Calculated properties

compound & space group & system & functional & remark & result \\
\hline
SrMgIrO6 & P312 & - & r²SCAN & - & Ir atomic magnetic moment μ(Ir) 0.40 Bohr magnetons; O atomic magnetic moment μ(O) 0.05 Bohr magnetons \\
(010)-oriented In3YN4 surface & Cm, no. 8 & - & r²SCAN & - & valence band maximum below the vacuum level 4.62 eV \\
ZnPd2Mg6 & P-3m1, no. 164 & - & r²SCAN & - & magnitude of the Zn quadrupole coupling constant 2.46 MHz; maximum zinc nuclear quadrupole resonance (NQR) frequency 0.737 MHz \\
MgPt2Zn & P4/mmm & - & r²SCAN & - & ħω_p 7.21 eV; RMS Fermi velocity 11.5 ×10⁵ m/s; resistivity–mean free path product (ρλ) 11.6 ×10⁻¹⁶ Ω m²; minimum plasma frequency 6.87 eV; largest principal plasma frequency 7.86 eV; ρλ product along the best axis 9.77 ×10⁻¹⁶ Ω m² \\
Al3Sc2YN6 & P2/m, no. 10 & - & PBEsol & - & cell volume per atom 10.8 Å³ per atom \\
SrB2S4 & Cccm, no. 66 & - & r²SCAN & - & principal component of the electric field gradient at the strontium site 4.42 ×10²¹ V/m²; (V_xx − V_yy)/V_zz at the Sr site 0.06; magnitude of the Sr quadrupole coupling constant 32.6 MHz; maximum strontium nuclear quadrupole resonance (NQR) frequency 5.44 MHz; principal component of the electric field gradient at the boron site -0.108 ×10²¹ V/m²; (V_xx − V_yy)/V_zz at the B site 0.15 \\
ZnPdEu & Pnma, no. 62 & - & r²SCAN & - & occupation n_3d per Zn atom 10; barycentre of the filled part of the Zn 3d band referenced to the Fermi energy -7.38 eV \\
In2IrBa6 & P21/c, no. 14 & - & r²SCAN & - & interstitial electron count per f.u. 0.24 \\
Se-Ge-Sb glass (29 at.% Ge and 14 at.% Sb, balance Se) & - & - & r2SCAN+rVV10 & a learned potential made the glass & harmonic specific heat at 100 K 0.214 J/g·K; harmonic specific heat at 150 K 0.253 J/g·K; harmonic specific heat at 200 K 0.271 J/g·K; harmonic specific heat at 250 K 0.281 J/g·K; harmonic specific heat at 300 K 0.286 J/g·K; harmonic specific heat at 400 K 0.292 J/g·K \\
BiScZn & P4/nmm, no. 129 & - & MACE-MPA-0 (machine-learned potential) & doubtful: it relaxed to a cell whose proportions differ from the given one's by over 8%; without LO-TO splitting & highest-frequency Γ mode without LO–TO splitting 179 1/cm \\
cubic scandium oxide & - & - & r²SCAN & - & Sc root mean square displacement (1D RMSD) at 0 K 0.039 Å; O root mean square displacement (1D RMSD) at 0 K 0.052 Å \\
Pr2O2CN2 & P-3m1, no. 164 & - & GW (G0W0 from r2SCAN) & 4f levels left out & calculated direct band gap 5.56 eV; Z factor at the valence band edge 0.78; quasi-particle pole strength at the conduction band bottom 0.85 \\
Mn0.75Fe0.25Si & P213, no. 198 & configurationally random alloy & r²SCAN & - & ΔH_mix 3.7 meV per atom; interaction parameter Ω 0.039 eV per shared site; net spin magnetic moment per atom 0.90 μ_B/atom; D_calc 5.97 g cm⁻³; V/V_Vegard − 1 -0.2 % \\
Sr2CaAu & Cmcm & - & r²SCAN & - & occupation n_5d per Au atom 9.9; barycentre of the filled part of the Au 5d band referenced to the Fermi energy -4.73 eV \\
Na2LiFe3O6 & C2/m & - & optPBE-vdW & - & net spin moment 1.19 μ_B/atom \\
RbTlNpF6 & P-31c & - & r2SCAN+U & - & mean Bader atomic volume of rubidium 28.3 Å^3; mean Bader atomic volume of thallium 33.8 Å^3; mean Bader atomic volume of neptunium 17.1 Å^3; mean Bader atomic volume of fluorine 18.3 Å^3 \\
tetragonal lanthanum oxyfluoride & - & - & an estimate of Ce³⁺'s light (PBEsol ΔSCF and a learned potential's force constants, scaled to measurement) & - & predicted energy of the 5d–4f luminescence of Ce³⁺ 3.45 eV \\
Zn4Ni15Cr & P4/mmm, no. 123 & - & r²SCAN & - & heat of formation -0.09 eV atom⁻¹ \\
GaCr2V & Ama2, no. 40 & 300 K & r²SCAN & metallic, and in good metals electrons carry most of the heat; the lattice part leaves out scattering by electrons, so may be too high & lattice thermal conductivity κ_L in the a direction 19 W/mK; κ_lat (b axis) 16 W/mK; κ_ph ∥ c 16 W/mK \\
Se-As-Ge glass (34 at.% As and 15 at.% Ge, balance Se) & - & - & r2SCAN+rVV10 & a learned potential made the glass; its conductivities tend to be high & Cahill-Pohl minimum thermal conductivity at 300 K 0.28 W/mK; glass-limit thermal conductivity from Cahill's formula for T ≫ Θ_D 0.29 W/mK; speed of sound (longitudinal) 2.32 km/s; transverse sound velocity v_t 1.27 km/s \\
Li6Ho(BO3)3 & P21/c & O vacancy, site 4e at 0.41 0.55 0.32 & r2SCAN with HSE06 band edges & 4f levels left out & charge-state transition level (-/2-) referenced to the VBM 6.57 eV; charge-state transition level (-/2-) under the CBM 0.02 eV \\
MgScLa3 & C2/m, no. 12 & - & r²SCAN & - & Sc atomic magnetic moment μ(Sc) 0.25 Bohr magnetons \\
Ga5FeSc & P4/mmm, no. 123 & - & vdW-DF-cx & - & cell volume per atom 15.7 Å³ per atom \\
Ga3RuSc3 & C2/m, no. 12 & - & r²SCAN & - & absorption cross section per unit volume of a small sphere in water from 400 to 700 nm 18 μm²/μm³; absorption cross section per unit volume of a small sphere in water from 700 to 1350 nm 5.3 μm²/μm³ \\
C10H10ClFN2OS & P-1, no. 2 & - & r2SCAN+rVV10 & - & effective electron mass in the b direction 3.6 m_e; electron effective mass m_e* at 2° from a 18 m_e \\
In2Ir2NiFeTi2 & P-4m2, no. 115 & - & r²SCAN & - & magnitude of the In quadrupole coupling constant 34.0 MHz; maximum indium nuclear quadrupole resonance (NQR) frequency 5.25 MHz \\
Y2Se2Te & Immm, no. 71 & - & HSE12 & - & calculated minimum direct energy gap 2.902 eV \\
SnSrS3 & Pnma, no. 62 & Al_{Sn} & HSE06 & - & charge-state transition level (+/-) referenced to the VBM 0.41 eV; charge-state transition level (+/-) under the CBM 1.20 eV \\
TcHICl6 & P1, no. 1 & - & r2SCAN+rVV10 & - & average on-site plus induced spin moment μ_s per Tc 3 Bohr magnetons \\
Mg2CaH6 & P4/mmm, no. 123 & +2.4% equibiaxial strain in (110), other strain components zero & r²SCAN & - & static dielectric constant ε_0 15.1 \\
Cu3AsSeS3 & Cm, no. 8 & conduction-band electrons & HSE06 with spin–orbit coupling & - & peak relaxation-time-normalized power factor at 300 K with S at least 100 μV K⁻¹ in absolute value 3.1 ×10¹⁰ W/(m K² s) \\
Ag3SO4F & P-43m & -1% uniaxial strain along [110] & r²SCAN & without LO-TO splitting & highest-frequency Γ mode without LO–TO splitting 1058 1/cm \\